r2SCAN predicts that KNaPrNbO5 (space group P4/nmm) has a constant-volume heat capacity (Cv, 50 K) of 37.8 J/(mol K), a constant-volume heat capacity (Cv, 100 K) of 90.9 J/(mol K), a constant-volume heat capacity (Cv, 200 K) of 152.1 J/(mol K), a constant-volume heat capacity (Cv, 298 K) of 181.8 J/(mol K), a constant-volume heat capacity (Cv, 600 K) of 211.5 J/(mol K) and a constant-volume heat capacity (Cv, 1000 K) of 219.6 J/(mol K).
PBEsol+DMFT predicts that ordered TaVSi<sub>2</sub>Sb<sub>0.5</sub>P<sub>1.5</sub> (space group I4mm) has a γ of 4.752 mJ/(mol K²).
r2SCAN gives AlCu<sub>2</sub> (space group P-3m1) an E_above_hull of 18 meV per atom, a cohesion energy of 4.01 eV per atom, a Fermi-level density of states of 0.23 per eV per atom, a bare electronic specific heat coefficient γ of 1.59 mJ/(mol K²) and a density of 6.92 g/cm3.
r2SCAN predicts that YSc (space group Pnma) has an E_above_hull of 34 meV per atom, a cohesion energy of 4.04 eV per atom, a Fermi-level density of states of 0.87 per eV per atom, a bare electronic specific heat coefficient γ of 4.10 mJ/(mol K²) and a density of 3.80 g/cm3.
r2SCAN predicts that ZrHf<sub>2</sub>Sc<sub>9</sub> (space group P4/mmm) has an E_above_hull of 113 meV per atom, a cohesion energy of 4.45 eV per atom, a Fermi-level density of states of 0.99 per eV per atom, a bare electronic specific heat coefficient γ of 28.1 mJ/(mol K²), a density of 4.90 g/cm3 and a ΔE<sub>f</sub> with SOC of 0.107 eV per atom.
r2SCAN gives RhLa<sub>6</sub>O<sub>12</sub> (space group R-3) a constant-volume heat capacity (Cv, 50 K) of 80 J/(mol K), a constant-volume heat capacity (Cv, 100 K) of 194 J/(mol K), a constant-volume heat capacity (Cv, 200 K) of 336 J/(mol K), a constant-volume heat capacity (Cv, 298 K) of 399 J/(mol K), a constant-volume heat capacity (Cv, 600 K) of 452 J/(mol K) and a constant-volume heat capacity (Cv, 1000 K) of 466 J/(mol K).
r2SCAN predicts that Sr3EuRhO6 (space group R-3c) has a constant-volume heat capacity (Cv, 50 K) of 43 J/(mol K), a constant-volume heat capacity (Cv, 100 K) of 112 J/(mol K), a constant-volume heat capacity (Cv, 200 K) of 195 J/(mol K), a constant-volume heat capacity (Cv, 298 K) of 231 J/(mol K), a constant-volume heat capacity (Cv, 600 K) of 262 J/(mol K) and a constant-volume heat capacity (Cv, 1000 K) of 270 J/(mol K).
r2SCAN gives ZnCu<sub>3</sub>Sr<sub>4</sub> (space group Pmm2) an E_above_hull of 34 meV per atom, a cohesion energy of 2.62 eV per atom, a Fermi-level density of states of 0.60 per eV per atom, a bare electronic specific heat coefficient γ of 11.28 mJ/(mol K²) and a density of 4.33 g/cm3.
r2SCAN predicts that Zr<sub>2</sub>Mg (space group R-3m) has an E_above_hull of 57 meV per atom, a cohesion energy of 4.32 eV per atom, a Fermi-level density of states of 0.45 per eV per atom, a bare electronic specific heat coefficient γ of 3.21 mJ/(mol K²) and a density of 4.87 g/cm3.
r2SCAN+U predicts that β-FeSO<sub>4</sub> has a constant-volume heat capacity (Cv, 50 K) of 16.8 J/(mol K), a constant-volume heat capacity (Cv, 100 K) of 45.0 J/(mol K), a constant-volume heat capacity (Cv, 200 K) of 77.4 J/(mol K), a constant-volume heat capacity (Cv, 298 K) of 97.8 J/(mol K), a constant-volume heat capacity (Cv, 600 K) of 128.4 J/(mol K) and a constant-volume heat capacity (Cv, 1000 K) of 141.0 J/(mol K). When FeSO4 (Cmcm) is measured, the heat capacity is 100.6 J/(mol K) (298.15 K, evaluated compilation).
r2SCAN gives ZnCu<sub>4</sub>Ge (space group Cmcm) an E_above_hull of 102 meV per atom, a cohesion energy of 3.44 eV per atom, a Fermi-level density of states of 0.35 per eV per atom, a bare electronic specific heat coefficient γ of 4.98 mJ/(mol K²) and a density of 8.20 g/cm3.
r2SCAN predicts that SrAu3Ga5 (space group Cmcm) has an E_above_hull of 66 meV per atom, a cohesion energy of 3.30 eV per atom, a Fermi-level density of states of 0.26 per eV per atom, a bare electronic specific heat coefficient γ of 5.58 mJ/(mol K²), a density of 9.33 g/cm3 and a ΔE<sub>f</sub> with SOC of -0.397 eV per atom.
r2SCAN predicts that YHfSbO6 (space group P-31c) has a vib. entropy (50 K) of 11.7 J/(mol K), a vib. entropy (100 K) of 43.2 J/(mol K), a vib. entropy (200 K) of 112.5 J/(mol K), a vib. entropy (298 K) of 172.8 J/(mol K), a vib. entropy (600 K) of 306.9 J/(mol K) and a vib. entropy (1000 K) of 416.7 J/(mol K).
r2SCAN predicts that Cu<sub>4</sub>SrAs<sub>3</sub> (space group P4/mmm) has an E_above_hull of 14 meV per atom, a cohesion energy of 3.62 eV per atom, a Fermi-level density of states of 0.31 per eV per atom, a bare electronic specific heat coefficient γ of 5.84 mJ/(mol K²) and a density of 6.80 g/cm3.
PBEsol+DMFT predicts that Na2ScRuO6 (space group P4/mmm) (P4/mmm order with 67% unlike pairs) has a γ of 19.91 mJ/(mol K²).
r2SCAN+U predicts that CoMgF<sub>6</sub> (space group R-3) has a constant-volume heat capacity (Cv, 50 K) of 20.8 J/(mol K), a constant-volume heat capacity (Cv, 100 K) of 62.4 J/(mol K), a constant-volume heat capacity (Cv, 200 K) of 124.8 J/(mol K), a constant-volume heat capacity (Cv, 298 K) of 156.0 J/(mol K), a constant-volume heat capacity (Cv, 600 K) of 186.4 J/(mol K) and a constant-volume heat capacity (Cv, 1000 K) of 194.4 J/(mol K).
r2SCAN gives Pt<sub>3</sub>YP (space group P4mm) an E_above_hull of 0.0 meV per atom, a cohesion energy of 6.02 eV per atom, a Fermi-level density of states of 0.40 per eV per atom, a bare electronic specific heat coefficient γ of 4.65 mJ/(mol K²), a density of 13.5 g/cm3 and a ΔE<sub>f</sub> with SOC of -1.085 eV per atom.
r2SCAN gives Fe3Al4 (space group C2/m) an E_above_hull of 0.0 meV per atom, a cohesion energy of 4.30 eV per atom, a Fermi-level density of states of 0.28 per eV per atom, a bare electronic specific heat coefficient γ of 4.62 mJ/(mol K²) and a density of 4.85 g/cm3.
r2SCAN predicts that CuSc<sub>2</sub>Sb<sub>4</sub> (space group P-4m2) has an E_above_hull of 71 meV per atom, a cohesion energy of 3.73 eV per atom, a Fermi-level density of states of 0.37 per eV per atom, a bare electronic specific heat coefficient γ of 6.16 mJ/(mol K²), a density of 6.57 g/cm3 and a ΔE<sub>f</sub> with SOC of -0.570 eV per atom.
r2SCAN gives PdSi3As2 (space group P1) an E_above_hull of 83 meV per atom, a cohesion energy of 4.14 eV per atom, a Fermi-level density of states of 0.016 per eV per atom, a bare electronic specific heat coefficient γ of 0.24 mJ/(mol K²) and a density of 5.05 g/cm3.
PBEsol+DMFT predicts that La2Co7PtSi2 (space group C2/m) has a γ of 110.94 mJ/(mol K²).
r2SCAN predicts that Zn<sub>6</sub>AgCa<sub>12</sub> (space group Im-3) has an E_above_hull of 51 meV per atom, a cohesion energy of 2.08 eV per atom, a Fermi-level density of states of 0.76 per eV per atom, a bare electronic specific heat coefficient γ of 34.2 mJ/(mol K²) and a density of 2.83 g/cm3.
PBEsol+DMFT predicts that FeIr2Zn (space group P4/mmm) (remark: not the ground state) has a γ of 26.716 mJ/(mol K²).
r2SCAN gives cubic In<sub>2</sub>O<sub>3</sub> a vib. entropy (50 K) of 6.0 J/(mol K), a vib. entropy (100 K) of 24.5 J/(mol K), a vib. entropy (200 K) of 66.0 J/(mol K), a vib. entropy (298 K) of 102.0 J/(mol K), a vib. entropy (600 K) of 179.0 J/(mol K) and a vib. entropy (1000 K) of 240.0 J/(mol K). Measurements on it find a standard entropy of 25.8 cal/(mol K) (298 K).
r2SCAN predicts that Bi<sub>2</sub>LuO<sub>4</sub>Br (space group P4/mmm) has a vib. entropy (50 K) of 29.6 J/(mol K), a vib. entropy (100 K) of 81.6 J/(mol K), a vib. entropy (200 K) of 166.4 J/(mol K), a vib. entropy (298 K) of 230.4 J/(mol K), a vib. entropy (600 K) of 357.6 J/(mol K) and a vib. entropy (1000 K) of 456.8 J/(mol K).
r2SCAN+U, quasi-harmonic to first order, at constant pressure, with the electrons' part, if any predicts that Mo<sub>2</sub>Er<sub>2</sub>O<sub>7</sub> (space group P1) has an isobaric heat capacity Cp at 300 K from r2SCAN with a Hubbard U correction of 214 J/(mol K).
PBEsol+DMFT predicts that a (0001) film of V3Ru2Fe2 (about 12 Å thick (on the ordered crystal's own axes)) has a γ of 54.544 mJ/(mol K²).
r2SCAN gives Pt<sub>2</sub>FeSc (space group P4/mmm) an E_above_hull of 69 meV per atom, a cohesion energy of 5.86 eV per atom, a Fermi-level density of states of 0.34 per eV per atom, a bare electronic specific heat coefficient γ of 3.24 mJ/(mol K²), a density of 13.26 g/cm3 and a ΔE<sub>f</sub> with SOC of -0.826 eV per atom.
r2SCAN gives TiMg<sub>5</sub> (space group Pmma) an E_above_hull of 60 meV per atom, a cohesion energy of 2.15 eV per atom, a Fermi-level density of states of 0.36 per eV per atom, a bare electronic specific heat coefficient γ of 5.16 mJ/(mol K²) and a density of 2.20 g/cm3.
r2SCAN gives Ba8RhPt2In (space group P2/m) an E_above_hull of 64 meV per atom, a cohesion energy of 3.43 eV per atom, a Fermi-level density of states of 0.62 per eV per atom, a bare electronic specific heat coefficient γ of 17.5 mJ/(mol K²), a density of 5.08 g/cm3 and a ΔE<sub>f</sub> with SOC of -0.445 eV per atom.
r2SCAN gives Hf3NbAl8 (space group R3m) an E_above_hull of 32 meV per atom, a cohesion energy of 4.99 eV per atom, a Fermi-level density of states of 0.43 per eV per atom, a bare electronic specific heat coefficient γ of 12.2 mJ/(mol K²), a density of 6.97 g/cm3 and a ΔE<sub>f</sub> with SOC of -0.469 eV per atom.
PBEsol+DMFT predicts that HfPdFeGa (space group I-4m2) (+1.2% shear strain between [001] and [110]) has a γ of 21.060 mJ/(mol K²).